Calculated properties

* AuCu3-type ScPd3: PET-OMAD-S (machine-learned potential) lowest optical phonon at the zone centre (negative if imaginary) 138.2 cm⁻¹, mean linear thermal expansion coefficient at 300 K 9.968 10⁻⁶/K, mean Grüneisen parameter at 300 K 1.704, heat capacity at constant pressure at 300 K 96.72 J/(mol K), entropy at 298.15 K 140.84 J/(mol K)
* Heusler ScCu2Al: PET-OMAD-S (machine-learned potential) lowest optical phonon at the zone centre (negative if imaginary) 116.4 cm⁻¹, mean linear thermal expansion coefficient at 300 K 15.58 10⁻⁶/K, mean Grüneisen parameter at 300 K 1.868, heat capacity at constant pressure at 300 K 95.28 J/(mol K), entropy at 298.15 K 129.20 J/(mol K)
* O3-LiCoO2: PET-OMAD-S (machine-learned potential) lowest optical phonon at the zone centre (negative if imaginary) 245.7 cm⁻¹, mean linear thermal expansion coefficient at 300 K 12.61 10⁻⁶/K, thermal expansion coefficient across the c axis at 300 K 9.436 10⁻⁶/K, thermal expansion coefficient along the c axis at 300 K 18.96 10⁻⁶/K, mean Grüneisen parameter at 300 K 1.494, heat capacity at constant pressure at 300 K 73.44 J/(mol K); vs experiment: linear thermal expansion coefficient = 13 10⁻⁶/K (polycrystal, 95% dense, 323 to 673 K, dilatometry), heat capacity = 71.56 J/(mol K) (298.15 K, adiabatic calorimetry)
* TaRhGe [No. 62], element: Ge: PBEsol, harmonic ratio of the lowest phonon gap's upper edge to its lower (1 if there is no gap) by PBEsol 1.08, zero-point energy by PBEsol 32.7 meV per atom, vibrational entropy at 298 K by PBEsol 97.2 J/(mol K), mean frequency of Ge's vibrations by PBEsol 228 cm⁻¹, mean force constant of Ge by PBEsol 244 N/m, root-mean-square displacement of Ge along one axis at 0 K by PBEsol 0.035 Å
* L12 ScGa3 [Pm-3m]: PBEsol with the coupling to phonons Sommerfeld coefficient γ 6.85 mJ/(mol K²); vs experiment: Sommerfeld coefficient = 7.04 mJ/(mol K²) (below 8 K, from the heat capacity, on a single crystal)
* YCo2Si2 [No. 139], element: Y: r2SCAN+rVV10, harmonic, at constant volume harmonic heat capacity at 298 K by r2SCAN 107.0 J/(mol K)
* GaAl2P3 [No. 156]: DFT-PBEsol lowest optical phonon at the zone centre (negative if imaginary) 78.50 cm⁻¹, mean linear thermal expansion coefficient at 300 K 3.346 10⁻⁶/K, thermal expansion coefficient across the c axis at 300 K 3.312 10⁻⁶/K, thermal expansion coefficient along the c axis at 300 K 3.412 10⁻⁶/K, mean Grüneisen parameter at 300 K 0.503, heat capacity at constant pressure at 300 K 126.36 J/(mol K)
* chernovite-(Y) (YAsO4): PET-OMAD-S (machine-learned potential) lowest optical phonon at the zone centre (negative if imaginary) 92.86 cm⁻¹, mean linear thermal expansion coefficient at 300 K 3.896 10⁻⁶/K, mean Grüneisen parameter at 300 K 0.646, heat capacity at constant pressure at 300 K 112.08 J/(mol K), entropy at 298.15 K 115.80 J/(mol K); vs experiment: heat capacity = 120.75 J/(mol K) (single crystal, 298.15 K)